First-principles data

ZrPdAuSn (F-43m) / HSE12s (remark: without LO-TO splitting) / maximum zone-center phonon frequency (no LO-TO splitting): 150 cm⁻¹
Dy$_{3}$CoGaSe$_{7}$ (No. 173) / r²SCAN (remark: without LO-TO splitting) / maximum zone-center phonon frequency (no LO-TO splitting): 273 cm⁻¹
YCuTe$_{2}$ (No. 156) / r²SCAN+rVV10 (remark: without LO-TO splitting) / maximum zone-center phonon frequency (no LO-TO splitting): 188 cm⁻¹
Eu2FeH6 (Fm-3m), -1% biaxial strain in the (001) plane / PBEsol (remark: without LO-TO splitting) / maximum zone-center phonon frequency (no LO-TO splitting): 1602 cm⁻¹
CuHf$_{2}$Bi$_{3}$ (No. 115) / vdW-DF-cx (remark: without LO-TO splitting) / maximum zone-center phonon frequency (no LO-TO splitting): 154 cm⁻¹
YHfPtPd (No. 216) / vdW-DF2 (remark: without LO-TO splitting) / maximum zone-center phonon frequency (no LO-TO splitting): 158 cm⁻¹
Nb$_{2}$Pd$_{3}$Se$_{8}$ (No. 55) / r²SCAN (remark: without LO-TO splitting) / maximum zone-center phonon frequency (no LO-TO splitting): 290 cm⁻¹
BaB2SnO6 (R-3), -0.5% biaxial strain in the (0001) plane / r²SCAN (remark: without LO-TO splitting) / maximum zone-center phonon frequency (no LO-TO splitting): 1246 cm⁻¹
wurtzite CdS (P63mc) / HSE06 (remark: without LO-TO splitting) / maximum zone-center phonon frequency (no LO-TO splitting): 296 cm⁻¹ [observed: CdS (F-43m): highest zone-centre phonon 246 cm⁻¹ (film, 4.1 nm, 100 K, in situ resonant Raman)]
zeolite SSZ-24 (SiO2) (P6/mcc) / r²SCAN (remark: has imaginary modes; without LO-TO splitting) / maximum zone-center phonon frequency (no LO-TO splitting): 1263 cm⁻¹ [observed: SiO2 (rutile (stishovite), P42/mnm): highest zone-centre phonon 967 cm⁻¹ (Raman scattering)]
Ti$_{2}$O$_{2}$F$_{3}$ (No. 9) / r²SCAN+U (remark: without LO-TO splitting) / maximum zone-center phonon frequency (no LO-TO splitting): 766 cm⁻¹
ordered Ga$_{0.75}$Al$_{0.25}$P$_{0.5}$Sb$_{0.5}$ (No. 156) / r²SCAN (remark: without LO-TO splitting) / maximum zone-center phonon frequency (no LO-TO splitting): 428 cm⁻¹